Calculated properties

formula  symmetry  case  lab value  theory  remark  result
amorphous HfO2  -  lithium at an interstitial site (Li_i), arithmetic mean over sites  -  r²SCAN  the same calculation in HSE06 failed its lab check; a learned potential made the glass  (0/1+) charge transition level above the VBM 4.05 eV
silver indium ditelluride  #33  electrons in the conduction band  -  HSE06 + spin-orbit coupling  -  thermoelectric power (TEP) at 900 K with doping of 1e+18 per cubic centimetre -339 uV/K; thermoelectric power (TEP) at 900 K with doping of 1e+19 per cubic centimetre -164 uV/K; thermoelectric power (TEP) at 900 K with doping of 1e+20 per cubic centimetre -71 uV/K
Nb2MnVPt4  Cmmm  -  -  r²SCAN  -  softest optical mode frequency at q = 0 (negative if unstable) 94.74 1/cm
AlCr(BO3)2  C2/m  -  -  r²SCAN  -  net magnetic moment μ 0.00 μB per atom
W2MoSe6  P-6m2  Re on Mo's site  -  r²SCAN+rVV10 with HSE06 band edges  -  emission linewidth at 300 K for hole capture by the 0 charge state 0.25 eV
MnFeCo3Ni3  #66  -  -  r²SCAN  -  mean atomic volume 11.2 Å³ per atom
Mn3Ni0.25Cu0.75N  #221  substitutionally disordered alloy  -  r²SCAN  -  formation energy per atom -0.33 eV atom⁻¹
P2Te3O11  #14  -  -  r²SCAN  -  band-gap shift per unit pressure -10.0 meV/GPa; calculated ∂Eg/∂(ln V) 0.37 eV; calculated volume deformation potential of the minimum direct band gap 0.37 eV; bulk modulus of elasticity 37.2 GPa
Sn3STe5  #156  -  -  rVV10  -  softest optical mode frequency at q = 0 (negative if unstable) -36.65 1/cm
Li2EuGeO2S2  #5  -  -  r²SCAN  -  per-atom electron population of the occupied Ge(4p) states 1.2; occupied Ge 4p band center relative to the valence band maximum -6.73 eV; per-atom electron population of the occupied O(2p) states 5.1; occupied O 2p band center relative to the valence band maximum -5.63 eV; per-atom electron population of the occupied S(3p) states 4.7; occupied S 3p band center relative to the valence band maximum -4.47 eV
RbIO3  R3m  on the lattice of CsIO3  unstrained RbIO3 (R3m): band gap = 4.0 eV (powder)  LDA  -  calculated electronic band gap 1.57 eV
Sr2MnS3  #62  for T = 300 K  -  r²SCAN  -  third-order force as a percentage of the second-order force for classical thermal displacements 20; 100 × τ_4ph⁻¹/τ_total⁻¹ for heat-carrying modes 8; tunnelling contribution as a percentage of thermal conductivity 9
Ca8RhAu2  #12  -  -  r²SCAN  -  average net Bader charge per Ca atom 1.04 e; average net Bader charge per Rh atom -2.86 e; average net Bader charge per Au atom -2.59 e
Ba8Ni2Au  #12  -  -  r²SCAN  -  plasma energy 1.85 eV; root-mean-square Fermi velocity 2.97 ×10⁵ m/s; ρλ 45.5 ×10⁻¹⁶ Ω m²; lowest plasma frequency ωp 1.61 eV; Drude plasma energy (maximum over directions) 2.19 eV; resistivity–mean free path product along the best axis 33.8 ×10⁻¹⁶ Ω m²
Sc4Co3Al16  #123  -  -  r²SCAN  -  interband imaginary permittivity ε″ at 3 eV 17; interband imaginary permittivity ε″ at 5 eV 12
MgVSiO5  #1  -  -  r²SCAN+U  -  average electron effective mass 4.90 mₑ
Nd3CuGeS7  P63  -  -  r²SCAN  signs depend on the cell's orientation  ionic contribution to the clamped EO tensor element r33 -1.01 pm/V; ionic contribution to the clamped EO tensor element r13 0.60 pm/V; ionic contribution to the clamped EO tensor element r51 0.07 pm/V; ionic contribution to the clamped EO tensor element r41 0.07 pm/V
Ho2Cu4GaSi3  #99  -  -  r²SCAN  -  crystal density 7.82 g/cm³; energy relative to competing phases -1 meV/atom; N(EF) 0.27 per eV per atom
VPdPt2  I4/mmm  -  -  r²SCAN  -  Néel point 346 K; mean-field estimate of the ordering temperature 481 K; bandwidth of the spin-wave dispersion 365 meV; fastest spin-wave speed 77 km s⁻¹
LaCoC2  #9  -  -  r²SCAN + spin-orbit coupling  The undoped crystal's own electrons and holes change the coefficient by 10 μV/K or more up to 10²⁰ per cm³ at 300 K, up to 10²¹ at 600 K and up to 10²¹ at 900 K, and the second set's often at heavier doping and lower temperature too. Those values, of which some even have their sign reversed, hang on the gap, and on giving electrons and holes the same relaxation time. r2SCAN usually makes a gap too narrow. HSE06 gives these bands a gap of 0.31 eV  intrinsic conductivity per unit relaxation time (σ/τ) along the best-conducting principal axis at T = 300 K 5.4 ×10¹⁸ per Ω m s; intrinsic conductivity per unit relaxation time (σ/τ) along the best-conducting principal axis at T = 600 K 15 ×10¹⁸ per Ω m s; intrinsic conductivity per unit relaxation time (σ/τ) along the best-conducting principal axis at T = 900 K 25 ×10¹⁸ per Ω m s; undoped σ/τ along the second-best conducting axis at 300 K 3.7 ×10¹⁸ per Ω m s; undoped σ/τ along the second-best conducting axis at 600 K 11 ×10¹⁸ per Ω m s; undoped σ/τ along the second-best conducting axis at 900 K 21 ×10¹⁸ per Ω m s
Ni3IrZn  #14  -  -  r²SCAN  -  formation energy per atom -0.09 eV atom⁻¹
Ti3PO2  #164  -  -  r²SCAN  -  average QTAIM atomic volume of Ti 9.4 Å3; average QTAIM atomic volume of P 19.6 Å3; average QTAIM atomic volume of O 11.1 Å3
TiRuGa  #107  -  -  r²SCAN  -  interband ε2 averaged over 800–2500 nm 22
C7H6CuIN4  C2  -  -  r²SCAN+rVV10 shifted to the HSE06 gap  -  refractive index (589 nm, 47° from c) 1.82; refractive index along the b axis at 589 nm 1.98; refractive index at 589 nm in a direction 34° from the a axis 2.03